Calculated properties

copper manganese telluride (CuMn₂Te₄) [Fd-3m] was studied in r²SCAN+rVV10, where its Cu 3d projected DOS at the Fermi level (states/eV per Cu atom) equals 0.18, its Mn 3d projected DOS at the Fermi level (states/eV per Mn atom) equals 0.22, its Te 5s projected DOS at the Fermi level (states/eV per Te atom) equals 0.013 and its Te 5p projected DOS at the Fermi level (states/eV per Te atom) equals 0.49.

calcium zirconium tantalum nitride (Ca₄ZrTa₃N₈) [R-3m] was studied in DFT (r2SCAN), where its Ta–N nearest-neighbor distance equals 2.17 Å, its Zr–N nearest-neighbor distance equals 2.23 Å and its Ca–N nearest-neighbor distance equals 2.40 Å.

Mg₂Pd₈Sn intermetallic [C2/m] was studied in DFT (r2SCAN), where its unscreened intraband plasma energy equals 4.39 eV, its lowest bare plasma energy over all polarisations equals 3.64 eV, its quasi-static Q_LSPR (−ε1/ε2) at 633 nm equals 0.42, its fraction of incident sunlight absorbed by an opaque specimen equals 36 %, its visible light transmission (VLT) through a 10 nm film equals 27 % and its bandwidth of hyperbolic dispersion equals 0.00 eV.

MnNb3S6 [P6322] was studied in DFT (r2SCAN), where its calculated bandgap energy equals 0.00 eV. As measured, it has a band gap of 0 eV (metallic, no gap).

Within r²SCAN shifted to the HSE06 gap, PbGe2O6 [P-31m] is found to have a RI (long-wavelength limit) of 2.20, an ε∞ of 4.82, an index of refraction at 589 nm of 2.35, a long-wavelength refractive-index anisotropy of 0.045, a birefringence at 589 nm of 0.039 and a direct absorption onset at α = 1 μm⁻¹ of 1.78 eV.

Within r²SCAN+U, thallium cobalt protactinium oxide (Tl₃Co₂PaO₆) [C2/m] is found to have a magnetic moment of 0.00 Bohr magnetons per atom.

SrCa₃Rh intermetallic [P-1] was studied in DFT (PBEsol), where its average DOS within approximately ±0.4 eV of the Fermi level equals 0.692 states/eV per atom.

La₅P₄Sb [C2/m] (biaxially strained by +1% in the (001) plane, cell otherwise fixed) was studied in DFT (PBEsol), where its calculated bandgap energy equals 0.00 eV.

Within hybrid DFT (HSE06), the F_O defect in yttrium bismuth oxide (YBiO₃) [R3c] (remark: further charges may be stable) is found to have a (+/-) level relative to the valence band maximum of 3.26 eV and a (+/-) level's depth below the conduction band minimum of 1.04 eV.

barium bismuth oxide (BaBi₂O₆) [Pmma] was studied in r²SCANh, where its average volume per atom equals 15.9 Å³/atom.

Within DFT (r2SCAN), Sc3Zn2In4 [C2/m] is found to have a number of 3d electrons per scandium atom in filled states of 2.0, an occupied Sc 3d band center relative to the Fermi level of -1.51 eV, a number of 3d electrons per zinc atom in filled states of 9.9, an occupied Zn 3d band center relative to the Fermi level of -7.65 eV, a number of 5s electrons per indium atom in filled states of 1.2 and an occupied In 5s band center relative to the Fermi level of -6.28 eV.

MoNiAl2 [P4/mmm] was studied in HISS (remark: doubtful: differences from other cells or methods may come from unequal k-meshes, smearings or other settings), where its min. optical phonon freq. at Γ (imag. as negative) equals 145.8 cm⁻¹.

rubidium zinc gallium bromide (RbZnGaBr₆) [P312] (lattice fixed to that of RbZnInBr₆) was studied in DFT (PBEsol), where its min. optical phonon freq. at Γ (imag. as negative) equals 42.21 cm⁻¹, its average electronic part of the relative permittivity equals 3.398, its n_avg (long-wavelength limit, mean over directions) equals 1.843 and its refractive index difference ne − no equals -0.235.

Within vdW-DF2, Nb2AlC MAX phase [P63/mmc] is found to have a longitudinal sound speed of 6.88 km/s, a shear-wave speed of 4.05 km/s and a Debye temp. of 536 K. In experiments on Nb2AlC (P63/mmc), the longitudinal speed of sound is 7165 m/s (211 MAX phase), the transverse speed of sound is 4.306 km/s (polycrystal, ultrasonic speeds of sound) and the Debye temperature is 540 K (211 MAX phase, calorimetric).

HfTi₂Mn₈Zn intermetallic [Cm] was studied in DFT (r2SCAN), where its ρ_calc equals 7.31 g/cm^3, its crystal binding energy relative to isolated atoms equals 3.65 eV/atom and its density of states at the Fermi level equals 0.65 per eV per atom.

barium strontium tin oxide (Ba₂₄Sr₇SnO₃₂) [R3m] was studied in r²SCAN0, where its ρ_calc equals 5.83 g/cm^3 and its energy relative to competing phases equals 48 meV atom⁻¹.

Hole-type charge carriers in InTeBr [P2₁/c] was studied in r²SCAN + SOC, where its Seebeck coefficient S at T = 300 K and doping concentration 1e+18 cm⁻³ equals 462 μV K⁻¹, its Seebeck coefficient S at T = 300 K and doping concentration 1e+19 cm⁻³ equals 269 μV K⁻¹, its Seebeck coefficient S at T = 300 K and doping concentration 1e+20 cm⁻³ equals 111 μV K⁻¹ and its Seebeck coefficient S at T = 300 K and doping concentration 1e+21 cm⁻³ equals 35 μV K⁻¹.

Within r²SCAN+rVV10, hexagonal NbN(10-10) grown on cubic HfO₂(111) (remark: this method failed a lab check: work of separation) is found to have a work of separation (WoS) of 1.69 J m-2.

Within DFT (r2SCAN), La₉Ga₄ intermetallic [I4/m] is found to have a density of states at the Fermi level of 0.87 per eV per atom.

C18H30O2 [P-1] was studied in r²SCAN + SOC, where its spin-orbit-induced spin splitting in the valence band equals 0.00 meV, its valence-band linear Rashba/Dresselhaus spin-splitting coefficient equals 0.00 eV Å, its energy separation of the spin-split conduction bands equals 0.00 meV and its CB spin-splitting coefficient α equals 0.00 eV Å.

Within DFT (r2SCAN), cesium rubidium plutonium oxide (Cs₄RbPu₃O₁₂) [I4/mmm] is found to have a magnetic moment of 0.15 Bohr magnetons per atom.

SrMgPd₂Zn intermetallic [I-4m2] was studied in DFT (PBEsol) (remark: without LO-TO splitting), where its ω_max(Γ) equals 265 cm⁻¹.

Within DFT (r2SCAN), Ag2MgInF7 [Imma] is found to have an average volume per atom of 14.0 Å³/atom.

Within DFT (r2SCAN), Sr₂AgIn₆ intermetallic [P-3m1] is found to have an EFG Vzz (In) of 6.77 ×10²¹ V/m², an asymmetry parameter of the electric field gradient at In of 0.90, an unsigned quadrupole coupling constant (QCC) of In of 126 MHz and a highest nuclear quadrupole resonance frequency of indium of 19.6 MHz.